{"compound": "BaHfAs2O8", "space_group": "P-3", "system": "Bi_As defect, 16.7% Bi", "method": "vdW-DF2", "calculated largest gap near EF [eV]": 2.184, "calculated E_gap (HOMO-LUMO) [eV]": 2.184}
{"compound": "zinc-blende MgSe", "space_group": "F-43m", "system": "Nb_Mg defect, 1 in 27", "method": "DD-r²SCANH", "calculated largest gap near EF [eV]": 1.658, "net spin magnetic moment per cell [μ_B]": 3, "maximum spin magnetic moment on a single atom [μ_B]": 2.015, "expt.": "undoped MgSe (zinc blende, F-43m): band gap = 4.05 eV (300 K)"}
{"compound": "LiNbO3-type MgTiO3", "space_group": "R3c", "method": "AM05", "calculated largest gap near EF [eV]": 3.371, "calculated E_gap (HOMO-LUMO) [eV]": 3.371, "expt.": "MgTiO3 (R-3): band gap = 3.7 eV (298 K)"}
{"compound": "ordered Cd0.25Zn0.75S", "space_group": "R3m", "system": "Vac_S^{0} defect (site 1 of 4), 32-atom cell", "method": "HSE06", "calculated largest gap near EF [eV]": 2.346, "calculated E_gap (HOMO-LUMO) [eV]": 2.346, "expt.": "Cd0.25Zn0.75S (alloy, P63mc): band gap = 3.2 eV (film, optical absorption)"}